DFT results

BaCu2Se2 (I4/mmm), on the lattice of BaCu2S2 by PBEsol+U -> calculated Eg^dir 0.214 eV [lab value: unstrained BaCu2Se2 (Pnma): band gap = 1.8 eV (powder, 295 K, diffuse reflectance)]
inverse perovskite Sc₃InN by revTPSS -> atomic volume 17.6 A^3/atom [lab value: volume = 17.60 Å³/atom (diffraction)]
Nd₂ZrC₂Se (P6₃/mmc) by DFT (r2SCAN) -> volumetric mass density 7.00 g/cc, energy above the convex hull of competing phases 200 meV per atom, Fermi-level density of states 0.17 per eV per atom
beryllium carbonate (Pma2) by r²SCAN0 -> atomic volume 10.0 A^3/atom
SrAl2As2 (R-3m) by DFT (r2SCAN) -> total magnetic moment per atom 0.00 μB per atom
dinitrogen tetroxide (P2₁/c) by r²SCAN+rVV10 -> bulk modulus B0 13 GPa [lab value: N2O4 (ionic nitrosonium nitrate, orthorhombic, Pna21): bulk modulus = 42.3 GPa (298 K, Vinet fit, extrapolated to zero pressure, X-ray diffraction compression)]
Sr2(CN2)Cl2 (C2/m) by DFT (r2SCAN) -> total magnetic moment per atom 0.00 μB per atom
calcite-type ytterbium borate by the free ion's multiplets -> free-ion μ_eff of the f ion at 300 K 4.5 Bohr magnetons
monoclinic niobium oxyphosphate by DFT (r2SCAN) -> ion-clamped dielectric constant 3.87, frequency of the lowest-lying optical mode 54 cm-1, highest Γ-point phonon frequency including LO–TO splitting 1232 cm-1, dielectric factor 1/ε∞ − 1/ε0 in the Fröhlich coupling 0.219
yttrium disilicide (P6/mmm) by DFT (r2SCAN) -> volumetric mass density 4.20 g/cc, energy above the convex hull of competing phases 94 meV per atom, cohesive energy (E_coh) 5.03 eV per atom, Fermi-level density of states 0.61 per eV per atom [lab value: density = 4.265 g/cm³ (hexagonal, X-ray)]
Mo₃N₂ (I4/mmm) by DFT (PBE) -> bulk modulus B0 312 GPa
BaCaAl₂O₅ (P4/mmm) by DFT (PBE) -> total magnetic moment per atom 0.00 μB per atom
AgAsS₂ (Cc) by r²SCAN+rVV10 -> volumetric mass density 4.94 g/cc, energy above the convex hull of competing phases 18 meV per atom, cohesive energy (E_coh) 3.26 eV per atom [lab value: AgAsS2 (smithite, C2/c): density = 4.88 g/cm³ (directly measured on mineral)]
Re3SiAs6 (I4/mmm) by r²SCAN+rVV10 -> bulk modulus B0 186 GPa
ZrAuGa (F4̄3m) by r²SCANh -> calculated min. direct gap 1.26 eV, volumetric mass density 9.72 g/cc
iridium diselenide (P4₂/mnm) by SCAN -> atomic volume 20.3 A^3/atom [lab value: IrSe2 (Pnma): volume = 19.35 Å³/atom (diffraction)]
silver bismuthate (R3̄c) by DFT (r2SCAN) -> T_vis (daylight, 200 nm thick film) 0.0 %, optical reflectivity at a wavelength of 633 nm 50 %, plasmonic figure of merit −ε′/ε″ at 633 nm 0.18, ΔR between polarizations at 633 nm 4 points
NbTc (Pm-3m) by DFT (r2SCAN) -> enthalpy of formation -0.42 eV per atom
CaF2-type cobalt disilicide, under 20 GPa by DFT (PBE) -> mean density of states in a window of roughly ±0.2 eV centred on EF 0.314 states/eV per atom, mean Fermi velocity ⟨vF⟩ 7.884 10⁵ m/s
ThIr₂Si₂ (P4/nmm) by DFT (r2SCAN) -> volumetric mass density 12.89 g/cc, energy above the convex hull of competing phases -98 meV per atom, cohesive energy (E_coh) 7.07 eV per atom, Fermi-level density of states 0.53 per eV per atom
wurtzite cadmium sulfide (P6₃mc), under 1.5 GPa by PET-OMAD-S (machine-learned potential) -> stiffness matrix element C44 13.18 GPa, ν_VRH 0.394, longitudinal sound speed in the polycrystalline material 4.188 km/s, transverse acoustic velocity vT in polycrystalline form 1.751 km/s, θD from the mean sound velocity 203.9 K [lab value: CdS (P63mc) at ambient pressure: Poisson's ratio = 0.38, longitudinal speed of sound = 4.25 km/s (single crystal, low temperature, resonant Brillouin scattering); CdS (hexagonal, P63mc) at ambient pressure: C44 = 15.04 GPa (single crystal, constant electric field); CdS (wurtzite, P63mc) at ambient pressure: transverse speed of sound = 1.84 km/s, Debye temperature = 219 K (0 K)]
K2Sn3S6 (C2/m) by r²SCAN+rVV10 -> enthalpy of formation -0.81 eV per atom
beta-chromium(II) diphosphate by DFT (r2SCAN) -> total magnetic moment per atom 0.00 μB per atom
Li₂SnCl₆ (P3̄1m) by r²SCAN+rVV10 -> total magnetic moment per atom 0.00 μB per atom
Na₂GeWN₄ (Pc) by DFT (r2SCAN) -> calculated min. direct gap 2.83 eV
CsLiHgCl₄ (I4̄) by HSEsol -> calculated min. direct gap 4.69 eV, volumetric mass density 3.44 g/cc, energy above the convex hull of competing phases 20 meV per atom
boron subarsenide (R3̄m) by DFT (PBEsol) (remark: without LO-TO splitting) -> highest-frequency Γ mode without LO–TO splitting 1018 cm-1
rhombohedral sodium azide by DFT (PBEsol) -> εs 4.6 [lab value: static permittivity = 6.4]
RbMoCl₃ (C2/c) by r²SCAN+U+rVV10 -> atomic volume 28.8 A^3/atom
CuPN₂ (I4̄2d) by r²SCAN+rVV10 -> volumetric mass density 5.36 g/cc, energy above the convex hull of competing phases -14 meV per atom, cohesive energy (E_coh) 4.64 eV per atom
Ca defect in 3e16 cm⁻³ doped Ga₂₁In₁₅N₃₆ of thickness 400 nm by VASP (HSE06 on PBE+U geometries) -> level position in the gap, Et − E_VBM 0.4753 eV, log10(J_dark) -25.3 A/cm²
Sr₂AgCd (Fm3̄m) by DFT (r2SCAN) -> atomic volume 31.3 A^3/atom